Pt2Al3 (P-3m1): calculated and measured properties

Lattice constant a: experiment: 4.208 Å (Ni2Al3 type); 4.207 Å (Ni2Al3 type, powder XRD with LaB6 standard); 4.209 Å (hexagonal) | calculated: r²SCAN+D4 4.199 Å; hybrid DFT (HSE06) 4.215 Å; optB88-vdW 4.227 Å; optB86b-vdW 4.218 Å; r²SCAN+rVV10 4.201 Å; MS2 4.204 Å; PBE0 4.224 Å; DFT (r2SCAN) 4.209 Å; r²SCAN+D3 4.191 Å; r²SCAN-L 4.214 Å; vdW-DF2 4.308 Å; DFT-LDA 4.174 Å; DFT (PBEsol) 4.203 Å; DFT (PBE) 4.239 Å
Formation energy: experiment: -475 kJ/mol, or -0.9846 eV/atom (formation enthalpy, quoted from the de Boer and Pretorius compilations) | calculated: SevenNet-0 (machine-learned potential) -0.987 eV/atom; BEEF-vdW, with its ensemble's spread -0.936 eV/atom; DFT-LDA -1.021 eV/atom; HSE06, corrected for spin-orbit coupling -1.132 eV/atom; PET-MAD-S 1.6 (machine-learned potential) -1.074 eV/atom; hybrid DFT (HSE06) -1.164 eV/atom; DFT (r2SCAN) -1.088 eV/atom; PET-OMATPES (a learned potential that was trained on r²SCAN), at its own relaxed structure and not DFT's -1.087 eV/atom; B3LYP -1.247 eV/atom; BEEF-vdW -0.936 eV/atom; rev-vdW-DF2 -0.996 eV/atom; vdW-DF-cx -0.98 eV/atom; SCAN -1.281 eV/atom; MACE-MPA-0 (machine-learned potential) -0.989 eV/atom
Lattice constant c: experiment: 5.172 Å (Ni2Al3 type); 5.173 Å (Ni2Al3 type, powder XRD with LaB6 standard) | calculated: PBE0 5.153 Å; DFT (r2SCAN) 5.194 Å; HSE06+D3 5.105 Å; DFT (PBEsol) 5.184 Å; rev-vdW-DF2 5.23 Å; hybrid DFT (HSE06) 5.159 Å; r²SCAN+D4 5.176 Å; r²SCAN+D3 5.167 Å; revPBE+D3 5.164 Å; DFT-LDA 5.147 Å; BLYP 5.337 Å; SCAN 5.148 Å; r²SCANh 5.153 Å; DFT (PBE) 5.237 Å